{"formula": "Rb₂AgSbS₄", "sg": "P2₁/c, no. 14", "xc": "r2SCAN+rVV10 shifted to the HSE06 gap", "index of refraction at 589 nm for light polarized 12° from the c-axis": 2.24, "index of refraction for b-polarized light (589 nm)": 2.31, "refractive index for 589 nm light polarised at an angle of 49° to the a-axis": 2.37}
{"formula": "intermetallic W₅Mo₇", "sg": "P2/m, no. 10", "case": "biaxial ε_∥ = -2%, (001) plane", "xc": "GGA-PBEsol", "R(589 nm) [%]": 60.25, "optical constant k at λ = 589 nm": 3.905, "refractive index at a wavelength of 193 nm": 1.101, "optical constant k at λ = 193 nm": 3.487}
{"formula": "Tl₂UCl₅F", "sg": "Cm, no. 8", "xc": "HSE", "calculated minimum direct band gap [eV]": 3.40}
{"formula": "Ca₃SnTe₄ (calcium tin telluride)", "sg": "P4/mmm, no. 123", "case": "vacancy on the Ca sublattice, Wyck. 1a, frac. coords. 0 0 0", "xc": "HSE", "transition level ε(0/-) measured from the VBM [eV]": 0.00, "transition level ε(0/-) measured down from the CBM [eV]": 0.97, "transition level ε(-/2-) measured from the VBM [eV]": 0.00, "transition level ε(-/2-) measured down from the CBM [eV]": 0.97}
{"formula": "Mn₃B₄ (manganese boride)", "sg": "Immm, no. 71", "lab value": "volume 8.24 Å³/atom (diffraction)", "xc": "PBE+D3", "cell volume per atom [Å^3/atom]": 7.8}
{"formula": "YBiO3", "sg": "R3c", "case": "O vacancy, in the growth that favours it most", "xc": "r2SCAN with HSE06 band edges", "remark": "further charges may be stable", "defect formation energy at the valence band maximum (q = +2) [eV]": -2.58, "defect formation energy at the valence band maximum (q = +1) [eV]": 0.03, "defect formation energy at the valence band maximum (q = 0) [eV]": 2.44}
{"formula": "Li₃AcSb₂ (lithium actinium antimonide)", "sg": "P3̄m1, no. 164", "xc": "N12-SX", "calculated lowest direct bandgap [eV]": 0.965, "direction-averaged hole mass m_h (harmonic mean) [m_e]": 0.241}
{"formula": "Lu2Ge2O7", "sg": "P41212", "xc": "r²SCAN", "Lu-projected ⟨ω_ph⟩ [cm^-1]": 137, "Ge-projected ⟨ω_ph⟩ [cm^-1]": 305, "O-projected ⟨ω_ph⟩ [cm^-1]": 464}
{"formula": "LaAu2ZnAl2", "sg": "P-3m1", "xc": "r²SCAN", "L* (CIELAB colour)": 79, "a* coordinate in CIELAB color space": 3, "b*": 0.00, "chroma (C*_ab)": 3}
{"formula": "Li₃Sc₃TiTe₈ (lithium scandium titanium telluride)", "sg": "R3̄m, no. 166", "xc": "r2SCAN+rVV10", "ΔH_f [eV atom⁻¹]": -1.24}
{"formula": "intermetallic MoCoIr₂", "sg": "Amm2, no. 38", "xc": "r²SCAN", "compression modulus [GPa]": 307}
{"formula": "Zr6FeGa2", "sg": "P-62m", "xc": "r²SCAN", "shear modulus [GPa]": 50, "Young modulus [GPa]": 130}
{"formula": "intermetallic Mn₂Ni₃Al", "sg": "P3̄m1, no. 164", "xc": "r²SCAN", "electronic DOS at the Fermi energy [per eV per atom]": 0.72}
{"formula": "amorphous Hf53Lu47 oxide", "xc": "r2SCAN+rVV10", "remark": "a learned potential made the glass", "density (d) [g cm⁻³]": 9.338, "Young modulus [GPa]": 135.692, "mean cation coordination number": 6.273, "mean bond length ⟨d⟩ [Å]": 2.169, "formation energy relative to the pure elements [eV atom⁻¹]": -3.760}
{"formula": "Sr₄NBiO", "sg": "I4mm, no. 107", "xc": "GGA-PBEsol", "remark": "doubtful: the gap is so narrow that the bands may be inverted", "direction-averaged hole mass m_h (harmonic mean) [m_e]": 0.294}
{"formula": "VAu₂/Ge(111) interface", "xc": "r²SCAN", "specific interfacial energy [J/m²]": 0.59}